Computed values

formula; symmetry; case; method; result; experimental value
Cr2AlB; P6_3/mmc, #194; under uniaxial strain of -1.6% in the [11-20] direction; PBEsol+DMFT; Sommerfeld constant 13.780 mJ/(mol K²); -
Cr2AlC; R-3m, #166; -; r²SCAN; "phonon entropy at 50 K 2.0 J/(mol K); phonon entropy at 100 K 14.0 J/(mol K); phonon entropy at 200 K 47.2 J/(mol K); phonon entropy at 298 K 75.6 J/(mol K); phonon entropy at 600 K 136.4 J/(mol K); phonon entropy at 1000 K 185.2 J/(mol K)"; -
AgAu2Sn2; Immm, #71; -; r²SCAN; "E_hull 78 meV/atom; cohesive energy 3.28 eV atom⁻¹; density of states at the Fermi level 0.38 per eV per atom; Sommerfeld constant without mass enhancement 4.40 mJ/(mol K²); density ρ 10.88 g/cc; formation energy with SOC -0.029 eV atom⁻¹"; -
YbFeO4; I4_1/amd, #141; -; r²SCAN+U; "E_hull 227 meV/atom; density of states at the Fermi level 0.07 per eV per atom; Sommerfeld constant without mass enhancement 1.02 mJ/(mol K²); density ρ 6.37 g/cc; formation energy with SOC -1.985 eV atom⁻¹"; -
Zr2Co; I4/mmm, #139; -; PBEsol+DMFT; Sommerfeld constant 13.932 mJ/(mol K²); Zr2Co (I4/mcm): Sommerfeld coefficient 27.99 mJ/(mol K²) (at a low temperature, by calorimetry)
Zr2Co3Pt3; Pmmm, #47; -; r²SCAN; "E_hull 99 meV/atom; cohesive energy 5.97 eV atom⁻¹; density of states at the Fermi level 0.30 per eV per atom; Sommerfeld constant without mass enhancement 5.60 mJ/(mol K²); density ρ 13.33 g/cc; formation energy with SOC -0.630 eV atom⁻¹"; -
tetragonal Cr2B; -; -; PBEsol+DMFT; Sommerfeld constant 7.869 mJ/(mol K²); Cr2B (Fddd): Sommerfeld coefficient 11.1 mJ/(mol K²) (from 2 to 10 K, from the heat capacity, on a polycrystal)
BaAs; C2/m, #12; -; PET-OMAD-S (machine-learned potential); "lowest optical phonon frequency at Γ (imaginary shown as negative) 65.25 cm⁻¹; mean linear thermal expansivity at 300 K 18.16 10⁻⁶/K; Grüneisen parameter at 300 K 1.411; constant-pressure heat capacity at 300 K 49.86 J/(mol K); standard entropy at 298.15 K 90.98 J/(mol K)"; -
MnRhZn2; I4/mmm, #139; -; r²SCAN; "E_hull 0.0 meV/atom; cohesive energy 3.30 eV atom⁻¹; density of states at the Fermi level 0.31 per eV per atom; Sommerfeld constant without mass enhancement 2.88 mJ/(mol K²); density ρ 8.73 g/cc"; -
Sc6Ir5Au; Cmmm, #65; -; r²SCAN; "E_hull 35 meV/atom; cohesive energy 6.31 eV atom⁻¹; density of states at the Fermi level 0.39 per eV per atom; Sommerfeld constant without mass enhancement 11.0 mJ/(mol K²); density ρ 11.6 g/cc; formation energy with SOC -1.036 eV atom⁻¹"; -
Hg2H2F7; P-1, #2; -; r²SCAN+rVV10; "E_hull 33 meV/atom; cohesive energy 2.63 eV atom⁻¹; density of states at the Fermi level 0.09 per eV per atom; Sommerfeld constant without mass enhancement 2.4 mJ/(mol K²); density ρ 7.03 g/cc; formation energy with SOC -1.508 eV atom⁻¹"; -
Ba2YGeSe5; Cmc21; -; r²SCAN+rVV10; "E_hull 40 meV/atom; cohesive energy 4.73 eV atom⁻¹; density of states at the Fermi level 0.05 per eV per atom; Sommerfeld constant without mass enhancement 0.99 mJ/(mol K²); density ρ 5.21 g/cc"; -
Mn2V3Te8; C2/m; -; r²SCAN+rVV10; "E_hull 102 meV/atom; cohesive energy 3.66 eV atom⁻¹; density of states at the Fermi level 0.46 per eV per atom; Sommerfeld constant without mass enhancement 14.2 mJ/(mol K²); density ρ 6.32 g/cc; formation energy with SOC -0.451 eV atom⁻¹"; -
TaO; Pm-3m; -; r²SCAN, harmonic, at constant volume; harmonic vibrational heat capacity at 298 K calculated with r2SCAN 40.2 J/(mol K); -
FeRu4Ir4; I4/mmm, #139; -; r²SCAN; "E_hull 83 meV/atom; cohesive energy 6.49 eV atom⁻¹; density of states at the Fermi level 0.97 per eV per atom; Sommerfeld constant without mass enhancement 20.61 mJ/(mol K²); density ρ 16.54 g/cc; formation energy with SOC -0.014 eV atom⁻¹"; -
InAl4As4Sb; Imm2, #44; -; PET-OMAD-S (machine-learned potential); "lowest optical phonon frequency at Γ (imaginary shown as negative) 49.14 cm⁻¹; mean linear thermal expansivity at 300 K 2.826 10⁻⁶/K; Grüneisen parameter at 300 K 0.342; constant-pressure heat capacity at 300 K 226.7 J/(mol K); standard entropy at 298.15 K 324.6 J/(mol K)"; -